Simulation summary

[hybrid DFT (HSE06)] YNi2Ga in R-3m: lowest optical phonon at the zone centre (negative if imaginary) = 123.5 cm⁻¹
[DFT (r2SCAN)] Bi4Mg(P2O7)4 in No. 1: nearest neighbours (P–O) = 1.49 Å, nearest neighbours (Mg–O) = 1.94 Å, nearest neighbours (Bi–O) = 2.10 Å
[r2SCAN+rVV10] BaInAlTe4 in No. 125: shear modulus = 13.7 GPa, Young's modulus = 34.6 GPa, Poisson ratio = 0.26, density = 5.05 g/cm³, hydrostatic bulk modulus = 24.0 GPa, universal anisotropy index = 0.20
[r2SCAN+U] AgVO3 in Pm: bulk modulus = 60 GPa
[r2SCAN+rVV10] C2HCuN4O2 in No. 19: electron density of states mass = 10 m_e, effective density of conduction states at 300 K = 8.4e+20 per cm³, distance to the next conduction band = 0.00 eV, hole mass = 6.9 m_e, hole density of states mass = 9.9 m_e, effective density of valence states at 300 K = 7.8e+20 per cm³
[SOGGA] SrAg2P2 in I4/mmm, on the lattice of SrPd2P2: density of states within about 0.2 eV of the Fermi level = 0.293 states/eV per atom
[r2SCAN+rVV10] ZrTeS4 in No. 12: nearest neighbours (Zr–S) = 2.58 Å, nearest neighbours (Te–S) = 2.63 Å
[hybrid DFT (HSE06)] MgCu2SiSe3Te(010) slab in No. 8, 12.2-Å-thick slab: mean distance to the nearest neighbour = 2.367 Å, distance between the film's outermost nuclei = 12.21 Å, shortest distance between two atoms = 2.214 Å
[r2SCAN+D3(BJ)] W3S2Se4 in No. 156, uniaxial strain ∥ [11-20]: +1%: volume = 20 Å³ per atom
[hybrid DFT (HSE06)] La3GaO6 in No. 36, Dy-on-La substitution (DyLa), Wyck. 8b, frac. coords. 0.19 0.39 0.04 (remark: 4f levels left out): transition level above valence band (+2/0) = 0.88 eV, transition level below conduction band (+2/0) = 4.60 eV
[hybrid DFT (HSE06)] AgGa5Se4S4 in No. 81: theoretical band gap = 2.0 eV
[DFT (r2SCAN)] HfNi7 in No. 225: site moments (Hf) = -0.06 μB
[DFT (r2SCAN)] RbCoPaS3 in No. 63: volume = 24 Å³ per atom
[DFT (r2SCAN)] YSc12Al3 in No. 123: states at the Fermi level = 0.89 per eV per atom
[DFT (r2SCAN)] Ca8CuGa2 in No. 12: mean Bader charge (Ca) = 1.15 e, mean Bader charge (Cu) = -3.18 e, mean Bader charge (Ga) = -3.03 e
[DFT (r2SCAN)] Hf4Fe4Ge7 in No. 139: shear modulus = 90.4 GPa, Young's modulus = 223 GPa, Poisson ratio = 0.24, density = 10.4 g/cm³, hydrostatic bulk modulus = 140 GPa, universal anisotropy index = 0.17
[hybrid DFT (HSE06)] Rb2AgVS4(001) slab in No. 70, top layer Rb, then 2 S, from the bulk band edges: surface ionization energy = 5.0 eV
[r2SCAN+SOC] Ru2CrGa in No. 225: magnetic anisotropy constant = 1.72 MJ/m³, magnetic anisotropy energy = 0.57 meV per magnetic atom
[TM] Nb2CuCS2 in No. 156: density of states within about 0.2 eV of the Fermi level = 0.269 states/eV per atom
[DFT (r2SCAN)] AgCrZrS4 in Imma: elastic constant (C11) = 114 GPa, elastic constant (C12) = 52.1 GPa, elastic constant (C13) = 63.7 GPa, elastic constant (C22) = 143 GPa, elastic constant (C23) = 68.1 GPa, elastic constant (C33) = 96.2 GPa
[hybrid DFT (HSE06)] PbCmV2O8 in No. 119: theoretical least direct gap = 1.04 eV
[DFT (r2SCAN)] ErBiO4 in No. 13: lattice thermal conductivity along a at 300 K by the Boltzmann equation in r2SCAN = 3.31 W/(m K), lattice thermal conductivity along b at 300 K by the Boltzmann equation in r2SCAN = 2.41 W/(m K), lattice thermal conductivity along c at 300 K by the Boltzmann equation in r2SCAN = 2.95 W/(m K), free path beyond which half of the heat is carried at 300 K by the Boltzmann equation in r2SCAN = 7.5 nm, mean lattice thermal conductivity with one isotope of each element at 300 K by the Boltzmann equation in r2SCAN = 2.90 W/(m K), share of the heat-carrying phonons' scattering that is by four-phonon collisions at 300 K by the Boltzmann equation in r2SCAN = 10.3 %
[r2SCAN+D3(BJ)] Mo3WReS9Te in No. 8: density of states within about 0.4 eV of the Fermi level = 0.377 states/eV per atom, spin polarisation near the Fermi level = 10.37 %, largest spin moment on one atom = 0.438 μB, energy of mixing from Mo4ReS9Te and W4ReS9Te in the Cm structure = -3.939 meV/atom
[B3LYP] SbAs (antimony arsenide) in No. 160 (remark: it relaxed far from the starting structure): lattice constant a = 3.921 Å, lattice constant c = 28.273 Å [experiment: a = 4.066, c = 10.889 Å (single crystal, 295 K, single-crystal X-ray diffraction)]